Computed values

Calculations on PuTc4As2 in Cmmm with r2SCAN meta-GGA yield a plasma frequency of 1.31 eV, a rms Fermi velocity of 2.16 ×10⁵ m/s, a resistivity times mean free path of 66.9 ×10⁻¹⁶ Ω m², a lowest plasma frequency of 0.75 eV, a highest plasma frequency of 1.55 eV and a resistivity times mean free path along best axis of 48.6 ×10⁻¹⁶ Ω m². Calculations on Sr₂Ir₃PdAs₄ in P-4m2 with r2SCAN meta-GGA yield a plasma frequency of 3.74 eV, a rms Fermi velocity of 5.06 ×10⁵ m/s, a resistivity times mean free path of 18.5 ×10⁻¹⁶ Ω m², a lowest plasma frequency of 2.02 eV, a highest plasma frequency of 4.35 eV and a resistivity times mean free path along best axis of 13.8 ×10⁻¹⁶ Ω m². Calculations on Dy4CoCd in F-43m with r2SCAN meta-GGA yield a plasma frequency of 1.81 eV, a rms Fermi velocity of 2.11 ×10⁵ m/s and a resistivity times mean free path of 33.7 ×10⁻¹⁶ Ω m². With r2SCAN meta-GGA, we obtain for Ca₂Ag₂F₇ in C2/m a plasma frequency of 0.39 eV, a rms Fermi velocity of 0.66 ×10⁵ m/s, a resistivity times mean free path of 237 ×10⁻¹⁶ Ω m², a lowest plasma frequency of 0.20 eV, a highest plasma frequency of 0.46 eV and a resistivity times mean free path along best axis of 170 ×10⁻¹⁶ Ω m². Calculations on Ba₂Pd₄InGe₃ in P-4m2 with r2SCAN meta-GGA yield a plasma frequency of 4.10 eV, a rms Fermi velocity of 4.61 ×10⁵ m/s, a resistivity times mean free path of 14.7 ×10⁻¹⁶ Ω m², a lowest plasma frequency of 3.17 eV, a highest plasma frequency of 4.49 eV and a resistivity times mean free path along best axis of 12.1 ×10⁻¹⁶ Ω m². With r2SCAN meta-GGA, we obtain for Ru₆SiP₃ in P2₁/m a plasma frequency of 2.56 eV, a rms Fermi velocity of 2.35 ×10⁵ m/s, a resistivity times mean free path of 18.8 ×10⁻¹⁶ Ω m², a lowest plasma frequency of 2.22 eV, a highest plasma frequency of 2.89 eV and a resistivity times mean free path along best axis of 15.2 ×10⁻¹⁶ Ω m². With r2SCAN meta-GGA, we obtain for La₂PtAl₆Si₄ in R-3m a plasma frequency of 3.60 eV, a rms Fermi velocity of 6.50 ×10⁵ m/s, a resistivity times mean free path of 25.6 ×10⁻¹⁶ Ω m², a lowest plasma frequency of 1.99 eV, a highest plasma frequency of 4.18 eV and a resistivity times mean free path along best axis of 19.3 ×10⁻¹⁶ Ω m². Calculations on Sc₂Ni₂Zn in C2/c with r2SCAN meta-GGA yield a plasma frequency of 3.19 eV, a rms Fermi velocity of 3.09 ×10⁵ m/s, a resistivity times mean free path of 16.3 ×10⁻¹⁶ Ω m², a lowest plasma frequency of 2.56 eV, a highest plasma frequency of 3.61 eV and a resistivity times mean free path along best axis of 13.7 ×10⁻¹⁶ Ω m². With r2SCAN meta-GGA, we obtain for YZn₄ in Cmcm a plasma frequency of 4.86 eV, a rms Fermi velocity of 6.35 ×10⁵ m/s, a resistivity times mean free path of 14.5 ×10⁻¹⁶ Ω m², a lowest plasma frequency of 4.55 eV, a highest plasma frequency of 5.01 eV and a resistivity times mean free path along best axis of 13.9 ×10⁻¹⁶ Ω m². With r²SCAN+rVV10, we obtain for YZrBi in I4/mmm a plasma frequency of 2.40 eV, a rms Fermi velocity of 2.71 ×10⁵ m/s, a resistivity times mean free path of 25.5 ×10⁻¹⁶ Ω m², a lowest plasma frequency of 1.84 eV, a highest plasma frequency of 2.64 eV and a resistivity times mean free path along best axis of 21.4 ×10⁻¹⁶ Ω m². With r2SCAN meta-GGA, we obtain for vanadium (V) in Fd-3m a plasma frequency of 3.00 eV, a rms Fermi velocity of 1.61 ×10⁵ m/s and a resistivity times mean free path of 12.0 ×10⁻¹⁶ Ω m². Experiment gives V (Im-3m) a plasma energy of 4.9 eV (295 K, Drude fit). Calculations on Ca₅Zn₃ in P4/mmm with r2SCAN meta-GGA yield a plasma frequency of 4.68 eV, a rms Fermi velocity of 5.46 ×10⁵ m/s, a resistivity times mean free path of 14.0 ×10⁻¹⁶ Ω m², a lowest plasma frequency of 4.65 eV, a highest plasma frequency of 4.70 eV and a resistivity times mean free path along best axis of 13.8 ×10⁻¹⁶ Ω m². Calculations on BaPd₄Au₈ in I4/mmm with r2SCAN meta-GGA yield a plasma frequency of 4.36 eV, a rms Fermi velocity of 6.47 ×10⁵ m/s, a resistivity times mean free path of 17.9 ×10⁻¹⁶ Ω m², a lowest plasma frequency of 3.94 eV, a highest plasma frequency of 4.56 eV and a resistivity times mean free path along best axis of 17.0 ×10⁻¹⁶ Ω m². Calculations on NbFe4Ni in F-43m with r2SCAN meta-GGA yield a plasma frequency of 2.79 eV, a rms Fermi velocity of 2.79 ×10⁵ m/s, a resistivity times mean free path of 22.6 ×10⁻¹⁶ Ω m² and a spin polarisation of current of 43 %. With r²SCAN+rVV10, we obtain for ZnGaSb2 in I-42d a plasma frequency of 4.51 eV, a rms Fermi velocity of 6.44 ×10⁵ m/s, a resistivity times mean free path of 17.4 ×10⁻¹⁶ Ω m², a lowest plasma frequency of 4.46 eV, a highest plasma frequency of 4.63 eV and a resistivity times mean free path along best axis of 16.9 ×10⁻¹⁶ Ω m². Calculations on BaAg₆Zn₂ in P4/mmm with r2SCAN meta-GGA yield a plasma frequency of 5.46 eV, a rms Fermi velocity of 7.70 ×10⁵ m/s, a resistivity times mean free path of 13.9 ×10⁻¹⁶ Ω m², a lowest plasma frequency of 5.36 eV, a highest plasma frequency of 5.66 eV and a resistivity times mean free path along best axis of 13.1 ×10⁻¹⁶ Ω m². Calculations on TaRhPd in I4mm with r2SCAN meta-GGA yield a plasma frequency of 4.02 eV, a rms Fermi velocity of 4.15 ×10⁵ m/s, a resistivity times mean free path of 14.3 ×10⁻¹⁶ Ω m², a lowest plasma frequency of 3.43 eV, a highest plasma frequency of 4.29 eV and a resistivity times mean free path along best axis of 12.0 ×10⁻¹⁶ Ω m². Calculations on Sc₂Ir₃Ga₉ in Cmcm with r2SCAN meta-GGA yield a plasma frequency of 3.44 eV, a rms Fermi velocity of 5.13 ×10⁵ m/s, a resistivity times mean free path of 23.2 ×10⁻¹⁶ Ω m², a lowest plasma frequency of 2.61 eV, a highest plasma frequency of 3.89 eV and a resistivity times mean free path along best axis of 18.6 ×10⁻¹⁶ Ω m². With r2SCAN meta-GGA, we obtain for Mg₅Rh₆Te in Cmmm a plasma frequency of 4.30 eV, a rms Fermi velocity of 6.66 ×10⁵ m/s, a resistivity times mean free path of 19.1 ×10⁻¹⁶ Ω m², a lowest plasma frequency of 4.10 eV, a highest plasma frequency of 4.42 eV and a resistivity times mean free path along best axis of 17.2 ×10⁻¹⁶ Ω m². Calculations on Nd₇AsBr₁₂ in R-3 with r²SCAN+rVV10 yield a plasma frequency of 0.65 eV, a rms Fermi velocity of 1.82 ×10⁵ m/s, a resistivity times mean free path of 233 ×10⁻¹⁶ Ω m², a lowest plasma frequency of 0.46 eV, a highest plasma frequency of 0.92 eV and a resistivity times mean free path along best axis of 120 ×10⁻¹⁶ Ω m². Calculations on Ti₈CO₃ in C2/m with r2SCAN meta-GGA yield a plasma frequency of 2.78 eV, a rms Fermi velocity of 2.70 ×10⁵ m/s, a resistivity times mean free path of 18.4 ×10⁻¹⁶ Ω m², a lowest plasma frequency of 2.36 eV, a highest plasma frequency of 3.37 eV and a resistivity times mean free path along best axis of 13.5 ×10⁻¹⁶ Ω m². Calculations on Ti₂Co₂Zn in P4/mbm with r2SCAN meta-GGA yield a plasma frequency of 2.82 eV, a rms Fermi velocity of 2.16 ×10⁵ m/s, a resistivity times mean free path of 14.5 ×10⁻¹⁶ Ω m², a lowest plasma frequency of 2.78 eV, a highest plasma frequency of 2.89 eV and a resistivity times mean free path along best axis of 13.4 ×10⁻¹⁶ Ω m². Calculations on Er₄Rh₇Sb₆ in Im-3m with r2SCAN meta-GGA yield a plasma frequency of 2.60 eV, a rms Fermi velocity of 3.34 ×10⁵ m/s and a resistivity times mean free path of 24.7 ×10⁻¹⁶ Ω m². Calculations on LaSc₂Pd₄Al in R-3m with r2SCAN meta-GGA yield a plasma frequency of 2.78 eV, a rms Fermi velocity of 3.03 ×10⁵ m/s, a resistivity times mean free path of 21.4 ×10⁻¹⁶ Ω m², a lowest plasma frequency of 2.73 eV, a highest plasma frequency of 2.87 eV and a resistivity times mean free path along best axis of 20.7 ×10⁻¹⁶ Ω m².